DFT results

At the harmonic phonons in HSE06 (as a correction to r2SCAN's) level, cubic HfV<sub>2</sub>O<sub>7</sub> in Pa-3, No. 205 (element: V) shows an upper edge divided by lower edge of the lowest-frequency gap in the HSE06 phonon spectrum (set to 1 without a gap) of 1.11, an E<sub>ZPE</sub> from HSE06 phonons of 73.7 meV per atom, a vibrational contribution to the entropy at T = 298 K at the HSE06 level of 213 J/(mol K), a C<sub>V</sub> (298 K, harmonic, HSE06) of 183 J/(mol K), a mean vibration frequency ⟨ω⟩ of vanadium atoms at the HSE06 level of 448 cm⁻¹ and an average V force constant calculated with the HSE06 hybrid functional of 841 N/m.
According to harmonic phonons in HSE06 (as a correction to r2SCAN's), LuCuO<sub>2</sub> in R-3m, No. 166 (element: Cu) has an upper edge divided by lower edge of the lowest-frequency gap in the HSE06 phonon spectrum (set to 1 without a gap) of 1.08, an E<sub>ZPE</sub> from HSE06 phonons of 55.2 meV per atom, a vibrational contribution to the entropy at T = 298 K at the HSE06 level of 101.6 J/(mol K), a C<sub>V</sub> (298 K, harmonic, HSE06) of 81.2 J/(mol K), a mean vibration frequency ⟨ω⟩ of copper atoms at the HSE06 level of 164 cm⁻¹ and an average Cu force constant calculated with the HSE06 hybrid functional of 177 N/m.
According to harmonic phonons in HSE06 (as a correction to r2SCAN's), Ca<sub>3</sub>WO<sub>6</sub> in R-3, No. 148 (element: O) has an upper edge divided by lower edge of the lowest-frequency gap in the HSE06 phonon spectrum (set to 1 without a gap) of 1.05, an E<sub>ZPE</sub> from HSE06 phonons of 64.6 meV per atom, a vibrational contribution to the entropy at T = 298 K at the HSE06 level of 192 J/(mol K), a C<sub>V</sub> (298 K, harmonic, HSE06) of 194 J/(mol K), a phonon band centre ω<sub>av</sub> of O at the HSE06 level of 430 cm⁻¹ and an average O force constant calculated with the HSE06 hybrid functional of 205 N/m.
According to harmonic phonons in HSE06 (as a correction to r2SCAN's), Sr<sub>5</sub>Nb<sub>4</sub>O<sub>15</sub> in P321, No. 150 (element: O) has an upper edge divided by lower edge of the lowest-frequency gap in the HSE06 phonon spectrum (set to 1 without a gap) of 1.01, an E<sub>ZPE</sub> from HSE06 phonons of 60.2 meV per atom, a vibrational contribution to the entropy at T = 298 K at the HSE06 level of 552 J/(mol K), a C<sub>V</sub> (298 K, harmonic, HSE06) of 475 J/(mol K), a phonon band centre ω<sub>av</sub> of O at the HSE06 level of 406 cm⁻¹ and an average O force constant calculated with the HSE06 hybrid functional of 200 N/m. Experimentally, Sr5Nb4O15 (P-3c1) has a standard entropy of 524.4 J/(mol K) (298 K, literature standard entropy). Experimentally, Sr5Nb4O15 (phase not stated) has a heat capacity of 477.2 J/(mol K) (298.15 K).
According to harmonic phonons in HSE06 (as a correction to r2SCAN's), AlAsO<sub>4</sub> in Cmmm, No. 65 has an upper edge divided by lower edge of the lowest-frequency gap in the HSE06 phonon spectrum (set to 1 without a gap) of 1, an E<sub>ZPE</sub> from HSE06 phonons of 92.4 meV per atom, a vibrational contribution to the entropy at T = 298 K at the HSE06 level of 68.4 J/(mol K) and a C<sub>V</sub> (298 K, harmonic, HSE06) of 94.8 J/(mol K).
According to harmonic phonons in HSE06 (with PBEsol+U's Born charges), SrCu<sub>3</sub>O<sub>4</sub> in Pm-3n, No. 223 (element: Sr) has an upper edge divided by lower edge of the lowest-frequency gap in the HSE06 phonon spectrum (set to 1 without a gap) of 1, an E<sub>ZPE</sub> from HSE06 phonons of 56.9 meV per atom, a vibrational contribution to the entropy at T = 298 K at the HSE06 level of 166.4 J/(mol K), a C<sub>V</sub> (298 K, harmonic, HSE06) of 163.2 J/(mol K), a mean vibration frequency ⟨ω⟩ of strontium atoms at the HSE06 level of 191 cm⁻¹ and an average Sr force constant calculated with the HSE06 hybrid functional of 215 N/m.
According to harmonic phonons in HSE06 (as a correction to r2SCAN's), Ta<sub>2</sub>Ru<sub>4</sub>ZnSn in P4/mmm, No. 123 (element: Sn) has an upper edge divided by lower edge of the lowest-frequency gap in the HSE06 phonon spectrum (set to 1 without a gap) of 1, an E<sub>ZPE</sub> from HSE06 phonons of 33.8 meV per atom, a vibrational contribution to the entropy at T = 298 K at the HSE06 level of 241.6 J/(mol K), a C<sub>V</sub> (298 K, harmonic, HSE06) of 186.4 J/(mol K), a mean vibration frequency ⟨ω⟩ of tin atoms at the HSE06 level of 182 cm⁻¹ and an average Sn force constant calculated with the HSE06 hybrid functional of 253 N/m.
According to harmonic phonons in HSE06 (as a correction to r2SCAN's), ZnBeO<sub>2</sub> in Pna2<sub>1</sub>, No. 33 has an upper edge divided by lower edge of the lowest-frequency gap in the HSE06 phonon spectrum (set to 1 without a gap) of 1.4, an E<sub>ZPE</sub> from HSE06 phonons of 86.5 meV per atom, a vibrational contribution to the entropy at T = 298 K at the HSE06 level of 56.0 J/(mol K) and a C<sub>V</sub> (298 K, harmonic, HSE06) of 65.6 J/(mol K).